Tb5O10Se2Cl3 (C2/m) by r²SCAN shifted to the HSE06 gap (remark: 4f levels left out) → onset of direct absorption at 1 per μm 5.72 eV, computed onset above band gap 0.33 eV, onset of direct absorption at 10 per μm 5.96 eV, direct absorption at 589 nm 0.00 per μm, efficiency of an ideal solar cell 0.5 μm thick by direct absorption 0.0 %
Hf4AuGeC2 (P-6m2), -1.5% biaxial strain in the (0001) plane by DFT (LDA) → density of states within about 0.2 eV of the Fermi level 0.456 states/eV per atom
Ga2Y4O (I4/mmm) by DFT (r2SCAN) → shear modulus 51.8 GPa, Young's modulus 127 GPa, Poisson ratio 0.23, density 5.26 g/cm³, hydrostatic bulk modulus 76.7 GPa, universal anisotropy index 0.19
fluorite-type plumbous fluoride, (111) surface by r²SCAN+rVV10 → surface ionization energy 6.7 eV
MgPb4S5 (R-3m), at 1 gigapascals by DFT (PBEsol) → volume 24 Å³/atom
CsUTiTe5 (Pmma) by r²SCAN+rVV10 → band centre from the Fermi level (filled shells, Ti 3d) -2.29 eV, electrons per atom (filled shells, Te 5s) 1.8, band centre from the Fermi level (filled shells, Te 5s) -11.03 eV, electrons per atom (filled shells, Te 5p) 4.4, band centre from the Fermi level (filled shells, Te 5p) -2.56 eV
scandium disilicide (ScSi2) (P6/mmm) by DFT (r2SCAN) → density 3.318 g/cm³, mean distance to the nearest neighbour 2.520 Å, lattice constant a 3.996 Å, lattice constant c 3.659 Å, shortest distance from Sc to another atom 2.944 Å; vs experiment: a = 3.66, c = 3.87 Å (diffraction)
Sc3Pd2PtGa3 (P-62m) by DFT (r2SCAN) → mean interband ε2 from 800 to 2500 nm 26
wurtzite-stannite Cu2HgSiS4(110) deposited on orthorhombic PtO2(110) by r²SCAN+rVV10 with HSE06 band edges → valence offset (film less substrate) 0.50 eV, conduction offset (film less substrate) 0.03 eV
BaHo2CuO5 (Pnma), at 600 K by DFT (r2SCAN) → cubic forces at classical thermal displacements percent of harmonic 21, four phonon percent of heat carrying phonons scattering 10, tunnelling percent of conductivity 25
V3SbP4O16 (Pm) by r²SCAN+U shifted to the HSE06 gap → onset of direct absorption at 1 per μm 3.00 eV, computed onset above band gap 0.19 eV, onset of direct absorption at 10 per μm 5.17 eV, direct absorption at 589 nm 0.00 per μm, efficiency of an ideal solar cell 0.5 μm thick by direct absorption 4.1 %
Mg2Sc6O (Fm-3m) by DFT (PBEsol) → formation energy -0.7 eV/atom
ULi7O6 (R3) by r²SCAN+U → mean electron effective mass 4.10 m_e
BiAgP2Se6 (R-3) by PBE0 → computed band gap 2.9 eV; vs experiment: band gap = 1.6 eV (an indirect gap, at 20 K, by optical transmission, on a thin flake)
GaZn2Y8 (C2/m) by DFT (r2SCAN) (remark: metallic, and in good metals electrons carry most of the heat) → bulk over shear modulus 2.45, longitudinal sound speed 3.94 km/s, transverse sound speed 2.03 km/s, mean sound speed 2.27 km/s, Debye temperature 224 K, minimum lattice thermal conductivity 0.49 W/(m K)
zinc-blende magnesium telluride by HSE06+D3 → volume 32 Å³/atom; vs experiment: MgTe (P63mc): volume = 32.42 Å³/atom (diffraction)
TbSF (P4/nmm), (001) surface by DFT (r2SCAN) → surface energy 0.6 J/m2
Al4Ga2Ca (Cmmm) by DFT (r2SCAN) → electrons per atom (filled shells, Ga 4s) 1.1, band centre from the Fermi level (filled shells, Ga 4s) -6.78 eV, electrons per atom (filled shells, Ga 4p) 2.6, band centre from the Fermi level (filled shells, Ga 4p) -3.25 eV, electrons per atom (filled shells, Al 3p) 2.1, band centre from the Fermi level (filled shells, Al 3p) -4.31 eV
BaMnNpO5 (C2/c) by r²SCAN+U → mean Bader basin volume (Ba) 25.4 Å³, mean Bader basin volume (Mn) 12.9 Å³, mean Bader basin volume (Np) 14.1 Å³, mean Bader basin volume (O) 16.2 Å³
cubic ZrN(100)/hexagonal MnTe(10-10) stack by r²SCAN+rVV10 with HSE06 band edges (remark: this method failed a lab check: a barrier's change between two metals on one substrate) → electron barrier 0.360 eV, hole barrier 0.705 eV
Al2Zn2Ba (I4/mmm) by DFT (r2SCAN) → colour CIELAB (L*) 80, colour CIELAB (a*) -3, colour CIELAB (b*) 3, colour CIELAB (C*) 4
La3CuSiS7 (P63) by r²SCAN + SOC → valence spin splitting 26 meV, conduction spin splitting 0.00 meV
Y4Te3 (I-43d) by r²SCAN+rVV10 → elastic constant (C11) 157 GPa, elastic constant (C12) 32.2 GPa, elastic constant (C44) 26.3 GPa
a-HfO2-BaO-Al2O3 (34.8 mol% BaO and 8.7 mol% Al2O3, balance HfO2) by r²SCAN+rVV10 (remark: a learned potential made the glass) → harmonic heat capacity (100 K) 0.144 J/(g K), harmonic heat capacity (150 K) 0.201 J/(g K), harmonic heat capacity (200 K) 0.245 J/(g K), harmonic heat capacity (250 K) 0.277 J/(g K), harmonic heat capacity (300 K) 0.301 J/(g K), harmonic heat capacity (400 K) 0.332 J/(g K)